| Formula | Symmetry | Case | Method | Result | experiment |
|---|---|---|---|---|---|
| cubic AlCo4Y | F-43m | - | r2SCAN | plasma frequency ω_p 3.20 eV; root-mean-square Fermi velocity 2.20 ×10⁵ m/s; product of resistivity and mean free path 11.7 ×10⁻¹⁶ Ω m²; spin polarisation of the current -22 % | - |
| PbPdF4 | I4/mcm | at 300 K | r2SCAN | median mean free path of heat-carrying phonons 12 nm; median speed of heat-carrying phonons 1.6 km/s; median lifetime of the phonons responsible for heat conduction 6.5 ps | - |
| monoclinic C12H14N2O2S | P21 | - | r²SCAN+rVV10 | N 2p orbital occupancy per atom 3.5; centre of gravity of the occupied N 2p states with respect to the top of the valence band -5.30 eV; S 3p orbital occupancy per atom 4.4; centre of gravity of the occupied S 3p states with respect to the top of the valence band -1.10 eV | - |
| orthorhombic Ni10Zr7 | Cmce | - | r2SCAN | formation enthalpy -0.43 eV/atom | formation enthalpy = -886.9 kJ/mol (experimental value quoted from Henaff et al.) |
| anatase TiO2 | I41/amd | - | r²SCANh | formation enthalpy -3.37 eV/atom | formation enthalpy = -939.7 kJ/mol (anatase, 298 K) |
| monoclinic FeCrB8 | P2/m | - | PBEsol | longitudinal sound speed in the polycrystalline material 11.67 km/s; transverse wave speed c_T in a polycrystalline solid 7.378 km/s; θ_D from elastic constants 1255 K | - |
| FeO | P-1 | - | r2SCAN | shear modulus μ 69 GPa; modulus of elasticity in tension 184 GPa | FeO (cubic, Fm-3m): shear modulus = 46.8 GPa (single crystal, isotropic average from single-crystal constants, nonstoichiometric wüstite, zero-pressure value of linear fit, GHz ultrasonic interferometry) |
| LiTlBr2Cl2 | Cm | 1 + 1 superlattice | rev-vdW-DF2 | isotropic shear modulus μ (Hill approximation) 8.90 GPa; Young's modulus (Voigt–Reuss–Hill average) 22.86 GPa; maximum zone-centre phonon frequency ω_max of the modelled cell 271.9 cm-1; Hill-averaged Poisson ratio 0.284 | - |
| SrZrO3/KTa0.5Nb0.5O3 heterostructure on SrZrO3(001) | - | - | a dielectric-dependent hybrid + SOC | VBM of SrZrO3 relative to KTa0.5Nb0.5O3 -0.683 eV; computed band gap of SrZrO3 5.93 eV; computed band gap of KTa0.5Nb0.5O3 3.05 eV | - |
| MgZnTe2 | Pmc21 | - | r²SCAN+rVV10 | volume per atom 30.8 Å3/atom | - |
| SiO2 | I-4 | - | r2SCAN | ΔE_hull 12 meV per atom; cohesive energy (E_coh) 6.46 eV/atom; mass density 2.09 g/cc | SiO2 (hexagonal): density = 2650 kg/m³ (298 K); SiO2 (phase not stated): cohesive energy = 6.24 eV per atom (atomization enthalpy at 298 K, from measured heats, thermochemical cycle) |
| orthorhombic CuNi | Pmmn | - | r2SCAN | magnetic moment 0.00 μB/atom | - |